Calculated properties

GGA-PBE gives rhombohedral ScInN₂ (R3m, no. 160) (remark: doubtful: it includes the strain energy of another functional's geometry) a formation energy of -0.74 eV per atom.
r²SCAN gives orthorhombic TcCdB₄ (Pbam, no. 55) a mean linear thermal expansion at 300 K in the full quasi-harmonic approximation by r2SCAN of 7.3 10⁻⁶/K and a share of the positive part of the expansion at 300 K that modes with a negative Grüneisen parameter cancel, by r2SCAN of 0.0 %.
GGA-PBEsol gives trigonal PdTe₂ (P-3m1, no. 164) a density of states within about 0.2 eV of the Fermi level of 0.479 states/eV per atom, a mean Fermi velocity of 6.689 10⁵ m/s, a shear modulus (Hill average) of 30.89 GPa, a Young's modulus (Hill average) of 80.69 GPa, an elastic constant C11 of 128.8 GPa and an elastic constant C12 of 54.17 GPa.
PBEsol, harmonic predicts that rhombohedral PaAg₂ (R-3m, no. 166) (element: Pa) has a lowest optical phonon at Γ (negative if imaginary) by PBEsol of 55 cm⁻¹, a highest phonon at Γ without the LO shift by PBEsol of 151 cm⁻¹, a lowest phonon among the waves that double the cell (negative if imaginary) by PBEsol of 28 cm⁻¹, a most imaginary phonon (negative, or 0 if there is none) by PBEsol of 0 cm⁻¹, a top of the phonon spectrum by PBEsol of 159 cm⁻¹ and a mean phonon frequency by PBEsol of 98 cm⁻¹.
r²SCAN+rVV10, for the best-conducting or the mean polarisation gives trigonal Mg₂Pd₃CuBi₃ (P3m1, no. 156) an energy of the lowest plasmon for the best-conducting or the mean polarisation of 13.76 eV.
r²SCAN gives tetragonal Ag₂Sr₃O₄Cl₂ (I4/mmm, no. 139) a least plasma energy over polarisations of 0.05 eV, a share of sunlight that a flat surface absorbs of 67 %, a plasmonic quality −ε1/ε2 at 633 nm of 0.00, a reflectance at 633 nm of 10 % and a transmittance of daylight through a film 10 nm thick of 89 %.
r²SCAN predicts that hexagonal Ba₂Rh₉B₆ (P6/mmm, no. 191) has a density of 8.67 g/cm³, an energy above competing phases of -40 meV/atom, a cohesive energy of 5.79 eV/atom and a states at Fermi level of 0.22 per eV per atom.
Experiment gives Hf2Ge (I4/mcm) a resistivity of 40 μΩ cm (polycrystal, 293 K, four-probe). GGA-PBEsol predicts that Hf2Ge (I4/mcm) has a resistivity at 300 K of 21.9 μΩ cm.
Experiment gives TlInS2 (monoclinic layered, C2/c) a smallest direct gap of 2.28 eV (300 K, optical measurements). r²SCANh predicts that TlSe-type TlInS2 (I4/mcm) has a calculated least direct gap of 1.69 eV, a density of 6.11 g/cm³ and an energy above competing phases of 13 meV/atom.
WC gives cubic Laves phase YPt₂ a density of states within about 0.2 eV of the Fermi level of 0.562 states/eV per atom.
r²SCAN+rVV10 gives orthorhombic K₂IrO₃ (Immm, no. 71) a density of 5.29 g/cm³, an energy above competing phases of 16 meV/atom, a cohesive energy of 4.32 eV/atom and a states at Fermi level of 0.18 per eV per atom.
r²SCAN predicts that monoclinic Na₂Li₂PbO₄ (C2, no. 5) has a mass that the first step gives off as O2 of 4.8 %.
GGA-PBEsol predicts that a (010)-oriented surface of HfZrO₄ (P2₁/m, no. 11) (3.6 Å thick) has a surface energy of 0.99 J/m².
GGA-PBE gives orthorhombic FeNiB₂ (Amm2, no. 38) (uniaxial strain ∥ [100]: +0.75%) a volume of 8.0 Å³ per atom.
r²SCAN+U+rVV10 predicts that rhombohedral Na₃VO₄·3H₂O (R3, no. 146) has a density of 2.54 g/cm³ and an energy above competing phases of -31 meV/atom.
r²SCAN gives orthorhombic K₆Cu₂SnAs₄ (I222, no. 23) a density of 3.26 g/cm³, an energy above competing phases of 78 meV/atom and a cohesive energy of 2.55 eV/atom.
r²SCAN predicts that trigonal RuIrAgTi (P3m1, no. 156) has a calculated band gap of 0.00 eV.
GGA-PBEsol gives Ru3Ag (P4/mmm) an elastic Debye temperature of 426.8 K.
r²SCAN predicts that Gd3Co11B4 (P6/mmm) has a volume of 11.9 Å³ per atom.
PET-MAD, by classical dynamics gives monoclinic WPN₃ (C2/c, no. 15) (element: N, temperature: 1200, vacancies: 2) (remark: an upper limit) a log10 of N's tracer diffusion coefficient (or its upper limit) at 1200 K with 2% of its sites empty, in dynamics under a universal potential of -8.04 cm²/s.
HSE predicts that monoclinic AgBiS₂ (C2/c, no. 15) has a calculated least direct gap of 1.85 eV.
HSE (33% exact exchange) defect energies in mass action predicts that a crystal of GaSb with zinc doping of 10^19.38 per cm³, thermally annealed at 400 °C following 600 °C growth at anion share 0.6 under hydrogen at 10^−1 bar has a log10 of the holes per cm³ of 19.38, a log10 of the compensating charge per cm³ of 13.94 and a supersaturation of -0.538 eV.
r²SCAN gives triclinic Ca₈Si₁₉O₄₀F₁₂ (P1, no. 1) a formation energy of -3.28 eV per atom.
vdW-DF2 predicts that tetragonal BaO₂ (I4/mmm, no. 139) ((001)-plane biaxial strain: +1.2%) has a lowest optical phonon at the zone centre (negative if imaginary) of 94.52 cm⁻¹.